{"formula": "Gd3InO6", "sg": "Ia-3", "xc": "HSE", "calculated direct gap Eg^dir [eV]": 3.71}
{"formula": "CuInSnSe4", "sg": "Imma", "experimental value": "CuInSnSe4 (tetragonal): band gap 0.71 eV", "xc": "r2SCAN+rVV10", "calculated direct gap Eg^dir [eV]": 0.35, "calculated band gap with SOC [eV]": 0.14}
{"formula": "CuSi2O5", "sg": "P-1", "xc": "r2SCAN+U+rVV10", "calculated direct gap Eg^dir [eV]": 3.15}
{"formula": "CuInZrS3", "sg": "P21/m", "xc": "HSE", "calculated direct gap Eg^dir [eV]": 1.38, "calculated band gap with SOC [eV]": 1.19}
{"formula": "CsTaB2O6", "sg": "Pmn21", "xc": "HSE", "calculated direct gap Eg^dir [eV]": 5.27, "calculated band gap with SOC [eV]": 4.93, "calculated lowest direct bandgap including spin-orbit interaction [eV]": 5.22}
{"formula": "C15H17N3O3", "sg": "P-1", "xc": "r2SCAN+rVV10", "calculated direct gap Eg^dir [eV]": 3.84}
{"formula": "Rb2CdSbH", "sg": "P21/m", "xc": "HSE", "calculated direct gap Eg^dir [eV]": 2.20, "calculated band gap with SOC [eV]": 2.06, "calculated lowest direct bandgap including spin-orbit interaction [eV]": 2.09}
{"formula": "double perovskite Ba2DySbO6", "experimental value": "band gap 4.52 eV (UV-Vis reflectance)", "xc": "GW (G0W0@r2SCAN)", "remark": "4f levels left out", "calculated direct gap Eg^dir [eV]": 6.29, "quasi-particle pole strength at the valence band top": 0.77, "Z(CBM)": 0.83, "calculated band gap with SOC [eV]": 6.28, "calculated lowest direct bandgap including spin-orbit interaction [eV]": 6.28}
{"formula": "BaAu2F12", "sg": "P-4m2", "xc": "HSE", "calculated direct gap Eg^dir [eV]": 3.99, "calculated band gap with SOC [eV]": 3.91, "calculated lowest direct bandgap including spin-orbit interaction [eV]": 3.91}
{"formula": "RbGd2CuSe4", "sg": "Cmcm", "xc": "HSE", "calculated direct gap Eg^dir [eV]": 1.87}
{"formula": "Ag3BiO3", "sg": "I41", "xc": "HSE", "calculated direct gap Eg^dir [eV]": 2.66, "calculated band gap with SOC [eV]": 2.54, "calculated lowest direct bandgap including spin-orbit interaction [eV]": 2.59}
{"formula": "CsNa4Br5", "sg": "C2/m", "xc": "HSE", "calculated direct gap Eg^dir [eV]": 5.21, "calculated band gap with SOC [eV]": 5.04, "calculated lowest direct bandgap including spin-orbit interaction [eV]": 5.04}
{"formula": "Hf3Co2Cu2Sb4", "sg": "P-4m2", "xc": "HSE", "calculated direct gap Eg^dir [eV]": 0.43}
{"formula": "C2H9ClFeN3O3S", "sg": "P-1", "xc": "r2SCAN+rVV10", "calculated direct gap Eg^dir [eV]": 1.83}
{"formula": "NaNpI4", "sg": "C2/m", "xc": "HSE", "calculated direct gap Eg^dir [eV]": 2.69}
{"formula": "Os2GeSi2", "sg": "Pbcn", "xc": "HSE", "calculated direct gap Eg^dir [eV]": 1.64}